Computed values

Calculations on Ca4Au2S (calcium gold sulfide) [P2_1/m] with r2SCAN meta-GGA yield a calculated band gap of 0.00 eV.
With r2SCAN meta-GGA, we obtain for intermetallic V3Sn [Cmcm] an interband ε2 (3 eV) of 19 and an interband ε2 (5 eV) of 8.5.
Calculations on a random alloy of (ScxIn1−x)2Ge2O7 (x = 0.9) [C2/m] with r2SCAN meta-GGA yield a mixing energy of -0.1 meV/atom, an interaction parameter of -0.008 eV per shared site, a density of 4.36 g/cm³ and a volume above Vegard's law of -0.2 %.
Calculations on Ca2MnO3Cl [P4/nmm] with r2SCAN+U+rVV10 yield an electron density of states mass of 2.7 m_e, an effective density of conduction states at 300 K of 1.1e+20 per cm³, a distance to the next conduction band of its spin of 0.00 eV, a hole mass of 8.5 m_e, a hole density of states mass of 9.3 m_e and an effective density of valence states at 300 K of 7.1e+20 per cm³.
Calculations on intermetallic MgIn5 [P-6m2] with r2SCAN meta-GGA yield a states at the Fermi level per eV per atom of its element (In 5s) of 0.13 and a states at the Fermi level per eV per atom of its element (In 5p) of 0.34.
Calculations on MnSnI4 (manganese tin iodide) [C2/m] with r2SCAN+U yield a barrier to sliding of 0.47 meV/Å² and a barrier to sliding, at the harder gap if there are two of 0.47 meV/Å².
Calculations on Fr2MnV2O6Br2 [Cmm2] with r2SCAN+U yield a formation energy of -2.20 eV per atom.
Calculations on intermetallic Ta3GaAl [Cmmm] with r2SCAN+rVV10 yield a density of 12.90 g/cm³, an energy above competing phases of 15 meV/atom, a cohesive energy of 6.63 eV/atom and a states at Fermi level of 0.28 per eV per atom.
With GFN1-xTB (tight binding), we obtain for Ge2Si5C [Amm2] a density of states within about 0.4 eV of the Fermi level of 0.175 states/eV per atom.
Calculations on intermetallic AgCu [P4/nmm] with r2SCAN meta-GGA yield a density of states within about 0.2 eV of the Fermi level of 0.271 states/eV per atom, a mean Fermi velocity of 11.25 10⁵ m/s, a Drude plasma energy (mean over directions) of 8.775 eV, a Drude plasma energy (in the basal plane) of 8.991 eV, a Drude plasma energy (along c) of 8.326 eV and a resistivity times mean free path, ρλ (mean over directions) of 7.979 10⁻¹⁶ Ω m².
With r2SCAN meta-GGA, we obtain for the (103) surface of NdFe2Si2 [I4/mmm] (ending in Fe over Si) an outer atoms move out from slab middle (Fe) of -0.39 Å.
With r2SCAN meta-GGA, we obtain for Ca2Pd7ZnP3 (calcium palladium zinc phosphide) [I-4m2] a mean Bader charge (Ca) of 1.44 e, a mean Bader charge (Pd) of -0.30 e, a mean Bader charge (Zn) of 0.52 e and a mean Bader charge (P) of -0.43 e.
Calculations on V7S8 (vanadium sulfide) [P-1] with r2SCAN meta-GGA yield a bulk over shear modulus of 1.43, a longitudinal sound speed of 6.56 km/s, a transverse sound speed of 3.94 km/s, a mean sound speed of 4.36 km/s, a Debye temperature of 513 K and a minimum lattice thermal conductivity of 1.3 W/(m K).
Calculations on W5Si2 (tungsten silicide) [I4/mmm] with r2SCAN meta-GGA yield a net magnetic moment of 0.00 μB per atom.
With r2SCAN+rVV10, we obtain for ZnTe (zinc telluride) [P-3m1] an exfoliation energy of 15.6 meV/Å², an exfoliation energy of 62 meV/atom, an exfoliation energy from a better stacking of 15.8 meV/Å² and a layer ionisation energy of 5.28 eV.
Calculations on intermetallic TiTaMo2 [F-43m] with r2SCAN meta-GGA yield a formation energy of -0.05 eV per atom.
With HSE06 hybrid DFT, we obtain for RbFeUS3 (rubidium iron uranium sulfide) [Cmcm] a calculated band gap of 0.00 eV.
With r2SCAN meta-GGA, we obtain for PtBr3 (platinum bromide) [C2/c] (remark: doubtful) a hole mass (harmonic mean over directions) of 1.717 m_e.
With r2SCAN+rVV10, we obtain for C14H6CrO6S [P-1] a hole mass (at 10° from a) of 7.9 m_e, a hole mass (at 23° from [01−1]) of 15 m_e and a hole mass (at 15° from [011]) of 46 m_e.
Calculations on CdSnAsP [I212121] with r2SCAN+rVV10 and r2SCAN yield a mean electronic permittivity of 12.31.
With r2SCAN meta-GGA, we obtain for intermetallic Zr5Fe6Al [Immm] an electrons per atom (filled shells, Zr 4d) of 3.2, a band centre from the Fermi level (filled shells, Zr 4d) of -2.10 eV, an electrons per atom (filled shells, Fe 3d) of 6.8, a band centre from the Fermi level (filled shells, Fe 3d) of -2.11 eV, an electrons per atom (filled shells, Al 3p) of 2.6 and a band centre from the Fermi level (filled shells, Al 3p) of -2.90 eV.
With r2SCAN meta-GGA, we obtain for a S_{N}-N_{i} pair in hexagonal GaN (remark: S_N–N_i(+4) has rearranged away from the named sites; S_N–N_i(+4) may not be converged) a metastable transition level above valence band (+4/+3) of -0.16 eV.
Calculations on CaIrO3 (calcium iridium oxide) [R-3] with r2SCAN meta-GGA yield a bulk modulus of 152 GPa. As measured, CaIrO3 (Cmcm) has a bulk modulus of 180.2 GPa (powder, in situ x-ray diffraction under pressure).
With r2SCAN+rVV10, we obtain for EuGa2Se4 [Cccm] a volume of 25.9 Å³ per atom. Experiment gives EuGa2Se4 (Fddd) a volume of 26.18 Å³/atom (diffraction).
Calculations on Tl6IBr3F2 [C2/m] with r2SCAN+rVV10 yield a field gradient Vzz (I) of -19.7 ×10²¹ V/m², a field gradient's asymmetry (I) of 0.16, a quadrupole coupling size (I) of 327 MHz, a highest NQR line (I) of 97.7 MHz, a field gradient Vzz (F) of 1.64 ×10²¹ V/m² and a field gradient's asymmetry (F) of 0.17.
With r2SCAN meta-GGA, we obtain for intermetallic HfTi5Zn6 [Immm] a resistivity times mean free path along worst axis of 67.2 ×10⁻¹⁶ Ω m².
Calculations on BiNi4O8 (bismuth nickel oxide) [R-3] with HSE06 hybrid DFT yield a sizes of the largest moments within atomic spheres (Ni) of 1.67 μB and a sizes of the largest moments within atomic spheres (O) of 0.13 μB.
Calculations on Pb2AlBiO6 [I4/m] with OFR2 yield a volume of 12.8 Å³ per atom.
With HSE06 hybrid DFT, we obtain for the (100) surface of B-type Sc2O3 [C2/m] (ending in half a plane of O over ScO, from the bulk band edges) a surface ionization energy of 7.81 eV.
With r2SCAN+rVV10, we obtain for CsZn2Br5 (cesium zinc bromide) [P2_1/m] an electron mass (at 3° from a) of 0.34 m_e, an electron mass (at 3° from the normal to the ab plane) of 0.43 m_e and an electron mass (along b) of 0.44 m_e.
Calculations on Mg5Zn6Al [Immm] with r2SCAN meta-GGA yield a mean Bader basin volume (Mg) of 6.4 Å³, a mean Bader basin volume (Zn) of 26.3 Å³ and a mean Bader basin volume (Al) of 14.3 Å³.
With SOGGA, we obtain for a (100) film of ScMnSi (scandium manganese silicide) (around 8 Å in thickness, indices relative to the ordered structure's axes, outermost Mn exchanged for Cr) a net magnetic moment of 0.77 μB per atom.